{"compound": "copper difluoride", "space_group": "#136", "lab value": "CuF2 (P21/c): volume = 11.45 Å³/atom (diffraction)", "method": "r²SCAN", "volume per atom [Å³ per atom]": 11.2}
{"compound": "KNa₂LaBr₆", "space_group": "#146", "method": "r2SCAN+rVV10", "volume per atom [Å³ per atom]": 33.5}
{"compound": "Ni₇GaAs₂", "space_group": "#139", "method": "PBEsol", "volume per atom [Å³ per atom]": 12.2}
{"compound": "SrMn2GaAsO3", "space_group": "I4mm", "method": "r²SCAN", "volume per atom [Å³ per atom]": 14.4}
{"compound": "ZrTi₂AgN", "space_group": "#123", "system": "-1% uniaxial strain along [110]", "method": "r²SCAN", "volume per atom [Å³ per atom]": 15.3}
{"compound": "SrSc₄Ga₅", "space_group": "#123", "method": "PBEsol", "volume per atom [Å³ per atom]": 19.8}
{"compound": "In0.25Gd1.75O3", "space_group": "Ia-3", "system": "random alloy", "method": "r²SCAN", "volume per atom [Å³ per atom]": 15.4}
{"compound": "Zr₂CoNiPb₂", "space_group": "#115", "method": "r2SCAN+rVV10", "volume per atom [Å³ per atom]": 19.8}
{"compound": "KHgZnF₆", "space_group": "#163", "method": "r²SCAN", "volume per atom [Å³ per atom]": 16.9}
{"compound": "BaNiSb2", "space_group": "Fmm2", "method": "r2SCAN+rVV10", "volume per atom [Å³ per atom]": 28.1}
{"compound": "zinc-blende boron monophosphide", "space_group": "#216", "system": "+1% uniaxial strain along [110]", "lab value": "unstrained BP (F-43m): volume = 11.77 Å³/atom (diffraction)", "method": "r²SCAN", "volume per atom [Å³ per atom]": 11.8}
{"compound": "tricopper silicide", "space_group": "#139", "method": "r²SCAN", "volume per atom [Å³ per atom]": 11.6}
{"compound": "BaMgAg", "space_group": "#187", "method": "BLYP", "volume per atom [Å³ per atom]": 34.6}
{"compound": "ZrNbSn", "space_group": "#139", "system": "+3% biaxial strain in the (110) plane", "method": "PBEsol", "volume per atom [Å³ per atom]": 21.6}
{"compound": "TlLa₅S₈", "space_group": "#82", "method": "r²SCAN", "volume per atom [Å³ per atom]": 24.7}
{"compound": "Ir3PtAl4", "space_group": "P2/m", "method": "r²SCAN", "volume per atom [Å³ per atom]": 14.0}
{"compound": "anatase-type zirconium(IV) oxide", "space_group": "#141", "system": "at 12 GPa", "lab value": "ZrO2 (P21/c) at ambient pressure: volume = 11.70 Å³/atom (diffraction)", "method": "r²SCAN", "volume per atom [Å³ per atom]": 13.6}
{"compound": "Pb5SSe4", "space_group": "I4/m", "method": "PBEsol", "volume per atom [Å³ per atom]": 27.8}
{"compound": "VIrPt₂", "space_group": "#123", "method": "r²SCAN", "volume per atom [Å³ per atom]": 14.4}
{"compound": "Ba₃Mg₄Ga₄", "space_group": "#71", "method": "r²SCAN", "volume per atom [Å³ per atom]": 28.2}
{"compound": "fluorite-type platinum dialuminide", "lab value": "volume = 17.20 Å³/atom (diffraction)", "method": "r²SCAN", "volume per atom [Å³ per atom]": 17.1}
{"compound": "Rb₂NpPuO₆", "space_group": "#225", "method": "r²SCAN", "volume per atom [Å³ per atom]": 16.1}
{"compound": "ScZn₃AlO₆", "space_group": "#160", "system": "-0.75% biaxial strain in the (11-20) plane", "method": "SevenNet-0 (machine-learned potential)", "volume per atom [Å³ per atom]": 11.6}
{"compound": "KNa2ZnH5", "space_group": "Immm", "method": "r2SCAN+D4", "volume per atom [Å³ per atom]": 12.7}
{"compound": "YPd2Al", "space_group": "P63/mmc", "method": "PBEsol", "volume per atom [Å³ per atom]": 18.3}
{"compound": "Ga₂Al₂N₃P", "space_group": "#35", "system": "+0.5% biaxial strain in the (001) plane", "method": "r²SCAN", "volume per atom [Å³ per atom]": 13.0}
{"compound": "C14 HfFe2", "space_group": "P63/mmc", "method": "r²SCAN", "volume per atom [Å³ per atom]": 14.5}
{"compound": "FePd3B", "space_group": "Pm-3m", "method": "r²SCAN", "volume per atom [Å³ per atom]": 14.0}
{"compound": "Zr2PtS6", "space_group": "P-3m1", "method": "rVV10", "volume per atom [Å³ per atom]": 21.8}
{"compound": "Cu₃Ag₄", "space_group": "#139", "method": "r2SCAN+rVV10", "volume per atom [Å³ per atom]": 14.5}
{"compound": "Li₂BiPuO₆", "space_group": "#148", "method": "r2SCAN+U", "volume per atom [Å³ per atom]": 12.9}
{"compound": "Co₃Ni", "space_group": "#194", "method": "r²SCAN", "volume per atom [Å³ per atom]": 10.6}